First-principles data

With PET-OMat-S (machine-learned potential), we obtain for Pb4ZnSe3Te2 (R-3m, rhombohedral) an atomic volume of 29.7 Å^3/atom.
With EAM (force field), we obtain for TaWMo4 (Cmmm, orthorhombic) (biaxially strained by -3% in the (010) plane, cell otherwise fixed) an E_strained − E_unstrained of 58.29 meV per atom and an average in-plane normal stress (+ tensile, − compressive) of -20.31 GPa.
Calculations on Eu3Ag2 (110) (P4/mbm, tetragonal) (terminated by half a plane of Eu over Eu) with r²SCAN yield an outward displacement of the outermost Eu atoms relative to the slab centre of 0.00 Å.
With r²SCAN, we obtain for AgSbO3 (R-3c) an atomic volume of 11.9 Å^3/atom. Measurements on AgSbO3 (Fd-3m) find a volume of 13.44 Å³/atom (298 K, diffraction).
Calculations on FeNb2O7 (Cmmm) with r2SCAN+U+rVV10 yield a calculated density of 4.69 g/cm^3 and a signed distance to the hull of all other phases (positive above) of 189 meV per atom.
Calculations on BaLaNO (100) (Pca2_1, orthorhombic) (3.7 Å slab) with optB88-vdW yield a surface ionisation energy of 1.60 eV.
Calculations on HgCr2O4 (Fd-3m, cubic) with r2SCAN+U yield a T_C of 35 K, a magnetic transition temperature (MFA) of 65 K, a Weiss temperature θ_W of 65 K, a spin-wave bandwidth of 18 meV, a spin wave stiffness D of 9.1 meV Å² and an A_ex of 0.27 pJ/m. When it is measured, the Curie-Weiss temperature is -32 K (on a polycrystal).
Calculations on POF (P21) with r2SCAN+D3(BJ) (remark: doubtful) yield an average electron effective mass of 1.68 m₀.
With r2SCAN+D3(BJ), we obtain for a nanosheet of Hf2VSe3Te3 (Cm, monoclinic) (1-layer slab) a cleavage energy E_cl of 0.35 J m-2.
With r²SCAN, we obtain for PdSnF6 (P-31c, trigonal) (T/K = 600) a frequency below which phonons contribute 50% of κ_L in 100 nm grains of 52 cm⁻¹ and a frequency below which phonons contribute 90% of κ_L in 100 nm grains of 141 cm⁻¹.
Calculations on WCu5 (R32, rhombohedral) with EAM (force field) yield a minimum optical phonon frequency ω_min at the Γ point (imaginary modes negative) of -31.42 cm⁻¹.
Calculations on conduction electrons in NaLa2TaO6 (P2_1/c, monoclinic) with r2SCAN + SOC yield a (PF/τ)_max (300 K) of 8.9 ×10¹⁰ W/(m K² s), a (PF/τ)_max (600 K) of 13 ×10¹⁰ W/(m K² s) and a (PF/τ)_max (900 K) of 12 ×10¹⁰ W/(m K² s).
With r²SCAN, we obtain for SrRh3Al2 (P6/mmm) an intensity reflection coefficient at 450 nm of 52 %, an intensity reflection coefficient at 550 nm of 60 %, an intensity reflection coefficient at 633 nm of 62 % and an intensity reflection coefficient at 650 nm of 64 %.
With rVV10, we obtain for a nanosheet of TiTe (P4/nmm, tetragonal) (4 ML) a cleavage energy E_cl of 0.58 J m-2.
With Eliashberg theory (on r2SCAN's linear response, with PBEsol's spin-orbit correction), we obtain for HfTa2N (P4/nmm, tetragonal) a Sommerfeld coefficient γ (r2SCAN, SOC-corrected where applicable) of 8.58 mJ/(mol K²), an anisotropic Eliashberg T_c (r2SCAN, with any spin-orbit correction) of 2.7 K, a λ_ep of 0.60, an isotropic Migdal–Eliashberg critical temperature of 2.3 K, a spread of the SC gap Δ(k) over the FS (r2SCAN, incl. any SOC correction) of 63 % and an intrinsic London penetration depth from r²SCAN, with any correction for spin-orbit coupling of 56 nm.
With r2SCAN+rVV10, we obtain for LaZn5(10-10) deposited on CaF2(111) a shortest interatomic distance across the interface of 2.49 Å and a dipole potential step across the interface of 0.849 eV.